First-principles data

| Compound | Symmetry | System | Theory | Remark | Result | expt. |
|---|---|---|---|---|---|---|
| TiAgAl2 | P4/mmm | - | DFT (r2SCAN) | - | volume 15.9 A^3/atom | - |
| BeSSe4 | I-4 | - | DFT-PBEsol | - | volumetric mass density 4.685 g/cm3; nearest-neighbor distance averaged over all atoms 2.268 Å; lattice constant a 5.146 Å; lattice parameter c 9.555 Å; ⟨dNN⟩ (Se site, 2-fold coordination) 2.306 Å | - |
| AgBeF5 | P4/n | - | DFT (r2SCAN) | - | volumetric mass density 4.25 g/cm3; decomposition energy ΔEd (compound minus competing phases) 38 meV/atom; E_coh 3.70 eV atom⁻¹ | - |
| LiYPb | P-6m2 | - | DFT (r2SCAN) | - | lowest principal value of ρe-ph at 300 K from the r2SCAN functional 57.20 micro-ohm cm | - |
| WGeC2 | R3m | - | PBEsol+SOC | - | N(E) within ~0.2 eV of EF 0.334 states/eV per atom; Fermi velocity averaged over the Fermi surface 3.858 10⁵ m/s | - |
| RbAg2NbS4 | P-1 | - | DFT (r2SCAN) | - | net spin moment 0.00 Bohr magnetons per atom | - |
| AgNi2Sn | Fm-3m | - | vdW-DF-cx | without LO-TO splitting | maximum zone-center phonon frequency (no LO-TO splitting) 207 cm-1 | - |
| ZnGeN2 | R3m | (11-20) surface, 9.7 Å film | hybrid DFT (HSE06) | - | calculated band-gap energy 1.20 eV | bulk ZnGeN2 (Pna21): band gap = 3.2 eV |
| Li2SrSi | Pmmn | - | DFT (r2SCAN) | - | maximum zone-center phonon frequency without the nonanalytic correction 410 cm-1; lowest optical phonon frequency 94 cm-1; frequency ω for in-phase motion of strontium and its periodic copies 100 cm-1 | - |
| Hf3Nb2Ir3 | P63/mcm | - | DFT (r2SCAN) | - | volumetric mass density 14.92 g/cm3; decomposition energy ΔEd (compound minus competing phases) 13 meV/atom; E_coh 7.46 eV atom⁻¹; DOS at the Fermi level 0.84 per eV per atom | - |
| CsCaAs | P4/nmm | - | DFT (r2SCAN) | - | calculated min. direct gap 2.19 eV | - |
| LiZn2GaO4 | Pc | - | r²SCANh | - | calculated min. direct gap 3.42 eV; volumetric mass density 5.05 g/cm3; decomposition energy ΔEd (compound minus competing phases) 2 meV/atom | - |
| FeB2N3 | R32 | no spin | DFT (LDA) | doubtful: it includes the strain energy of another functional's geometry | E − EFM (reference started ferromagnetic) 7.32 meV per Fe atom | - |
| CaAuSb | F-43m | - | PET-OMAD-S (machine-learned potential) | - | volume 25.1 A^3/atom | CaAuSb (P63/mmc): volume = 23.85 Å³/atom (diffraction) |
| Sc2PCl2 | R-3m | - | vdW-DF3-opt2 | - | net spin moment 0.00 Bohr magnetons per atom | - |
| Rh8IrAg3Zn12 | Cmmm | - | DFT (r2SCAN) | - | volumetric mass density 10.67 g/cm3; decomposition energy ΔEd (compound minus competing phases) -3 meV/atom; E_coh 3.59 eV atom⁻¹; DOS at the Fermi level 0.26 per eV per atom | - |